DFT results

[DFT-r2SCAN] PtAgO3 (space group No. 227): net magnetization = 0.20 Bohr magnetons per atom
[DFT-r2SCAN] Co3FeN4 (space group I-42m): ΔHf = 0.07 eV per atom
[DFT-r2SCAN] HfLa3 (space group No. 139): ΔHf = 0.21 eV per atom
[DFT-HSE06] CuAlTe2 (space group R3m), +4.5% uniaxial strain along [1-100], other dimensions held: lowest zone-center optical phonon frequency (negative if imaginary) = 43.46 cm-1
[DFT-r2SCAN] Ag2Zn3Ga (space group P-1): worst-axis resistivity scaling figure of merit ρ0 × λ = 13.4 ×10⁻¹⁶ Ω m²
[r²SCAN+U+rVV10 shifted to the HSE06 gap] MnCaK2Br6 (space group No. 148): long-wavelength refractive index = 1.77, electronic dielectric constant = 3.12, refractive index at a wavelength of 589 nm = 1.80, double refraction at long wavelengths = 0.011, birefringence (λ = 589 nm) = 0.012, Abbe number = 32
[DFT-HSE06] 4H-carborundum, Cl_C-v_C pair (remark: Cl_C–v_C(+4) may not be converged): pair binding energy (> 0 is attractive) for Cl_C (q = +3) + v_C (q = +1) -> (Cl_C-v_C) (q = +4) = -0.27 eV
[r²SCAN+U] CaNiP2O7 (space group P-1), at 300 K: cubic-to-harmonic force ratio in percent at classical thermal displacements = 13, four-phonon scattering as a percentage of all scattering of heat-carrying phonons = 9, percent of lattice heat conduction due to interband phonon tunneling = 12
[r²SCAN with HSE06 band edges] SiGe(100) covered by MoRh3 (remark: this method failed its lab check): Schottky barrier to the conduction band = 0.78 eV, Schottky barrier to the valence band = 0.26 eV
[a dielectric-dependent hybrid+SOC] PbHfO3/BaHf0.75Ge0.25O3 on PbHfO3(001) (remark: this method failed a lab check: barrier for electrons): band offset CBM(BaHf0.75Ge0.25O3) − CBM(PbHfO3) = 1.281 eV
[rVV10] 2H-tungsten(IV) selenide: lowest zone-center optical phonon frequency (negative if imaginary) = 20.92 cm-1, orientation-averaged phonon thermal conductivity at 300 K = 30.71 W m⁻¹ K⁻¹, κL perpendicular to c at 300 K = 44.60 W m⁻¹ K⁻¹, lattice thermal conductivity (κxx + κyy + κzz)/3 at 300 K with one isotope per element = 32.82 W m⁻¹ K⁻¹; vs measured: thermal conductivity = 2.2 W/(m K) (along c, 295 K, time-domain thermoreflectance), thermal conductivity = 40 W/(m K) (in the basal plane, 295 K, time-domain thermoreflectance)
[DFT-HSE06] ordered Ba0.25Sr0.5Ca0.25Te (space group No. 10): calculated direct band gap = 2.33 eV, calculated band gap with SOC = 2.03 eV, calculated SOC-corrected minimum direct gap = 2.03 eV
[HSE06+SOC] GaGeSe (space group No. 166), holes: S (600 K, doping 1e+18 cm⁻³) = 537 μV K⁻¹, S (600 K, doping 1e+19 cm⁻³) = 341 μV K⁻¹, S (600 K, doping 1e+20 cm⁻³) = 161 μV K⁻¹, S (600 K, doping 1e+21 cm⁻³) = 56 μV K⁻¹
[DFT-r2SCAN] Fe2Ba2OSe2F2 (space group No. 139): one-dimensional rms displacement of Ba atoms at 0 K = 0.037 Å, one-dimensional rms displacement of Fe atoms at 0 K = 0.050 Å, one-dimensional rms displacement of O atoms at 0 K = 0.064 Å, one-dimensional rms displacement of Se atoms at 0 K = 0.042 Å, one-dimensional rms displacement of F atoms at 0 K = 0.064 Å
[DFT-r2SCAN] Al2Ca3As4 (space group No. 58): average Bader volume of Ca = 14.4 Å3, average Bader volume of Al = 7.8 Å3, average Bader volume of As = 39.6 Å3
[DFT-r2SCAN] TiZnNa2O4 (space group No. 82): Ti–O nearest-neighbor distance = 1.82 Å, Zn–O nearest-neighbor distance = 1.96 Å, Na–O nearest-neighbor distance = 2.29 Å